compound & space group & case & expt. & method & remark & result \\
\hline
chalcopyrite AgGaS₂ & - & Te on the Ag site, 25% Te & undoped AgGaS2 (chalcopyrite, I-42d): band gap 2.6 eV (direct, approximate) & LDA & doubtful: the moment doesn't fit the electron count, so bands are partly filled on this k-mesh & calculated maximum bandgap in the neighbourhood of the Fermi energy 0.278 eV; calculated HOMO-LUMO gap 0.000 eV \\
MgCd₃Se₂Te₂ & #38 & Cl on the Se site, 1 in 8 & - & r2SCAN+D4 & - & calculated maximum bandgap in the neighbourhood of the Fermi energy 1.246 eV; calculated HOMO-LUMO gap 0.000 eV \\
stannite Cu₂CdGeSe₄ & #121 & Ti on the Ge site, 1 in 4 & undoped Cu2CdGeSe4 (stannite, I-42m): band gap 1.29 eV (300 K, indirect) & r2SCAN0 & - & calculated maximum bandgap in the neighbourhood of the Fermi energy 2.103 eV; calculated HOMO-LUMO gap 2.103 eV \\
TlCdSbBr₆ & #149 & neutral missing Br atom, 27-atom cell & - & CAM-B3LYP & - & calculated maximum bandgap in the neighbourhood of the Fermi energy 4.588 eV; calculated HOMO-LUMO gap 4.588 eV; cell spin magnetic moment 1 Bohr magnetons; max. atomic spin moment ms 0.594 Bohr magnetons \\
ilmenite-type MgGeO3 & R-3 & S substituting for O, 1 in 24 & undoped MgGeO3 (Pbca): optical gap 5.68 eV (polycrystal, 295 K, diffuse reflectance) & GGA-PBEsol & - & calculated maximum bandgap in the neighbourhood of the Fermi energy 2.976 eV; calculated HOMO-LUMO gap 2.976 eV \\
Mg₃Cd₂HgTe₆ & #8 & - & - & DD-RSH-CAM & - & calculated maximum bandgap in the neighbourhood of the Fermi energy 2.023 eV; calculated HOMO-LUMO gap 2.023 eV \\
Zn2Si2PAs3 & C2 & In substituting for Si, 1 in 12 & - & r2SCAN+D3(BJ)-ATM & - & calculated maximum bandgap in the neighbourhood of the Fermi energy 1.405 eV; calculated HOMO-LUMO gap 0.000 eV \\
Ge & - & substitutional Mo impurity, 1 in 54 & - & evGW0@r2SCAN & doubtful: the step to a band edge, which was taken from another method's bands, may not hold here & calculated maximum bandgap in the neighbourhood of the Fermi energy 0.558 eV; calculated HOMO-LUMO gap 0.558 eV \\
Cs₂Ag₂ZrS₃Se & #1 & neutral Zr-on-Ag antisite defect (site 2 of 2), 36-atom cell & - & GGA-PBEsol & - & calculated maximum bandgap in the neighbourhood of the Fermi energy 1.378 eV; calculated HOMO-LUMO gap 0.268 eV \\
LiSr2Fe2N3 & C2/c & In substituting for Fe, 1 in 8 & - & HSE & - & calculated maximum bandgap in the neighbourhood of the Fermi energy 1.120 eV; calculated HOMO-LUMO gap 1.120 eV; cell spin magnetic moment 3 Bohr magnetons; max. atomic spin moment ms 3.167 Bohr magnetons \\
HgZn₅S₆ & #156 & - & - & HSE & - & calculated maximum bandgap in the neighbourhood of the Fermi energy 1.982 eV; calculated HOMO-LUMO gap 1.982 eV \\
Cu₂InAlO₄ & #51 & Ag on the Cu site (site 1 of 2), 1 in 8 & - & DSH & - & calculated maximum bandgap in the neighbourhood of the Fermi energy 3.012 eV; calculated HOMO-LUMO gap 3.012 eV \\
InGa₃Sb₄ & #25 & Ge on the Sb site (next to 4 Ga), 1 in 16 & undoped Ga0.75In0.25Sb (alloy, F-43m): band gap 0.5 eV (polycrystal, 300 K, electrical and optical) & HSE & - & calculated maximum bandgap in the neighbourhood of the Fermi energy 0.491 eV; calculated HOMO-LUMO gap 0.000 eV \\
Na₂MnSiSe₄ & #81 & neutral missing Mn atom (site 2 of 2), 32-atom cell & - & r2SCAN+rVV10 & - & calculated maximum bandgap in the neighbourhood of the Fermi energy 1.594 eV; calculated HOMO-LUMO gap 0.309 eV \\
orthorhombic ZnSiN₂ & - & - & - & LDA & - & calculated maximum bandgap in the neighbourhood of the Fermi energy 3.424 eV; calculated HOMO-LUMO gap 3.424 eV \\